Calculated properties

r2SCAN predicts that a crystalline Ni3Ta gate electrode on amorphous HfO2, interfacial oxygen 7 nm⁻² (remark: a learned potential made the glass) has a Φm,vac (separated metal slab) of 5.441 eV and an ideal work of separation with unrelaxed surfaces of 3.759 J/m2.
r2SCAN with spin–orbit coupling gives electron carriers in CaAuSb (space group P63mc, no. 186) (remark: The undoped crystal's own electrons and holes change the coefficient by 10 μV/K or more up to 10¹⁹ per cm³ at 300 K, up to 10²⁰ at 600 K and up to 10²⁰ at 900 K, and the second set's often at heavier doping and lower temperature too. Those values, of which some even have their sign reversed, hang on the overlap, and on giving electrons and holes the same relaxation time. r2SCAN can close a real gap) a thermopower at room temperature for a doping level of 1e+18 cm⁻³ of 12 uV/K, a thermopower at room temperature for a doping level of 1e+19 cm⁻³ of 5 uV/K, a thermopower at room temperature for a doping level of 1e+20 cm⁻³ of -40 uV/K and a thermopower at room temperature for a doping level of 1e+21 cm⁻³ of -40 uV/K.
r2SCAN predicts that BaCu(SeO3)2 (space group Pmn21, no. 31) has a band gap pressure coefficient of -35.4 meV/GPa, a theoretical hydrostatic deformation potential of the gap (dE_g/dlnV) of 1.52 eV, a theoretical volume deformation potential of the minimum direct band gap of 1.47 eV, a log-log slope of magnetic moment versus volume of 0.01 and a modulus of hydrostatic compression of 43.0 GPa.
HSE06 gives LaY3Ag2 (space group P4/mmm, no. 123) (+3.6% uniaxial strain along [110]) a volume of 28.7 Å^3/atom.
r2SCAN gives hexagonal MnNiGa a mass per unit volume of 7.83 g/cm3, an energy relative to competing phases of -29 meV per atom, a cohesive energy Ec of 3.94 eV per atom and a Fermi-level density of states of 0.39 per eV per atom.
r2SCAN+D4 gives C8H12S4 (space group P-1) (at 3 GPa) a me* of 1.74 m_0.
r2SCAN gives the 119Sn Mössbauer spectrum of Pu2Ni2Sn (space group P4/mbm) an asymmetry parameter of the electric field gradient at Sn of 0.00.
r2SCAN+rVV10 predicts that the Sr3Au4Sb2 (001) surface (space group C2/m, no. 12) (Au termination above Sr and Sb) has a directionally averaged tensile surface stress of -0.5 N/m.
r2SCAN shifted to the HSE06 gap gives Rb2Li14Pb3O14 (space group Immm, no. 71) a refractive index in the long-wavelength limit of 1.85, a high-frequency relative permittivity of 3.43, a real refractive index (589 nm) of 1.90, a zero-frequency electronic birefringence Δn(0) of 0.035, a birefringence (λ = 589 nm) of 0.041 and a reciprocal dispersive power of 21.
r2SCAN gives Y6Ta5C11 (space group R-3m, no. 166) a modulus of rigidity (G) of 152 GPa and a Young's modulus of elasticity of 366 GPa.
r2SCAN predicts that DyZn2 (space group Imma, no. 74) has an ωp (E ∥ a) of 4.8 eV, a plasma frequency along the b axis of 3.9 eV and an ωp (E ∥ c) of 4.0 eV.
HSE06 gives CaBe4SnO7 (space group P63mc) a theoretical smallest valence-to-conduction band separation at the same k-point of 6.50 eV and a theoretical band gap in the presence of spin-orbit coupling of 6.50 eV.
r2SCAN gives Co3Ir (space group Cmmm, no. 65) a second-order elastic constant C44 of 168 GPa, a second-order elastic constant C55 of 80.6 GPa and a second-order elastic constant C66 of 161 GPa.
r2SCAN predicts that Ba3Zr2TiO9 (space group P-3m1, no. 164) has a me* of 0.80 m_0.
r2SCAN predicts that Zr2O (space group P312) has a modulus of rigidity (G) of 83.5 GPa, a Young's modulus of elasticity of 214 GPa, a lateral contraction ratio ν of 0.28, a mass per unit volume of 6.86 g/cm3, a modulus of hydrostatic compression of 164 GPa and a universal anisotropy of 0.31.
PBEsol predicts that Cs2GeCl4Br2 (space group I4/mmm, no. 139) has a wavenumber of the lowest-lying optical phonon at the Brillouin zone centre (negative if imaginary) of 40.37 cm⁻¹, a ⟨ε∞⟩ of 3.234 and a directionally averaged long-wavelength refractive index of 1.798.
HSE06 predicts that the cubic PbF2 (111) surface (F termination above Pb, from the bulk band edges) has a surface electron affinity χ of 1.82 eV.
r2SCAN+D3 predicts that CaZn2 (space group Imma, no. 74) has an a-axis lattice constant of 4.505 Å, a unit cell dimension b of 7.263 Å and a unit cell dimension c of 7.363 Å. Measurements on it find a = 4.591, b = 7.337, c = 7.667 Å (on the paper's own axes).
r2SCAN+rVV10 gives Pm-3m NdCd(110) on top of Immm Na2PtO2(001) (remark: this method failed a lab check: work of separation) a work of interfacial separation of 0.85 J/m2.
HSE06 predicts that TlCuIO6 (space group P312, no. 149) has a theoretical smallest valence-to-conduction band separation at the same k-point of 0.54 eV.
HSE06 predicts that ordered ZnS0.5Se0.5 (space group P-4m2, no. 115) (at 1.5 GPa) has a wavenumber of the lowest-lying optical phonon at the Brillouin zone centre (negative if imaginary) of 63.13 cm⁻¹.
r2SCAN gives Na3Sc3GeO8 (space group R-3m) a shortest Ge–O distance of 1.94 Å, a shortest Sc–O distance of 2.09 Å and a shortest Na–O distance of 2.40 Å.
r2SCAN gives Rb2AsCl5 (space group I4mm, no. 107) a static dielectric constant of 7.2.
r2SCAN predicts that PtSiSb (space group P21/c, no. 14) (at 600 K) has an a-axis κph within one 100 nm crystallite of 5.2 W m⁻¹ K⁻¹, a lattice thermal conductivity along the b axis within a single 100 nm grain of 6.8 W m⁻¹ K⁻¹ and a κL ∥ c (within one 100 nm grain) of 5.6 W m⁻¹ K⁻¹.
r2SCAN gives SnSbO4 (space group Cmmm, no. 65) a c-axis electron effective mass of 0.54 m_0, an effective electron mass in the b direction of 0.73 m_0 and an electron effective mass along [100] of 0.99 m_0.
r2SCAN predicts that KBaHgBi (space group F-43m) has a wavenumber of the lowest-lying optical phonon at the Brillouin zone centre (negative if imaginary) of 38.85 cm⁻¹, an isotropic average of the lattice thermal conductivity tensor at room temperature of 0.512 W m⁻¹ K⁻¹ and an isotropic average of the lattice thermal conductivity tensor at room temperature in the absence of isotopic disorder of 0.513 W m⁻¹ K⁻¹.
HSE06 predicts that Mg3FeCl8 (space group C2/m) has a theoretical smallest valence-to-conduction band separation at the same k-point of 3.90 eV.
r2SCAN gives Y4NiRu3 (space group I4/mmm) a modulus of rigidity (G) of 49.0 GPa, a Young's modulus of elasticity of 128 GPa, a lateral contraction ratio ν of 0.30, a mass per unit volume of 7.65 g/cm3, a modulus of hydrostatic compression of 109 GPa and a universal anisotropy of 0.22.
r2SCAN+rVV10 gives La2Y3Ge4 (space group P21/c, no. 14) a mass per unit volume of 6.01 g/cm3, an energy relative to competing phases of -26 meV per atom, a cohesive energy Ec of 5.22 eV per atom and a Fermi-level density of states of 0.49 per eV per atom.
r2SCAN+rVV10 gives NbVO4F2 (space group P-1, no. 2) a volume of 11.9 Å^3/atom.
r2SCAN gives Ca2Pd2Ag (space group C2/c, no. 15) a volume of 21.7 Å^3/atom.
PBEsol gives MnZn3Se4 (space group P-42m, no. 111) (remark: doubtful) a harmonic average of the effective mass of holes over crystal directions of 0.434 m_0.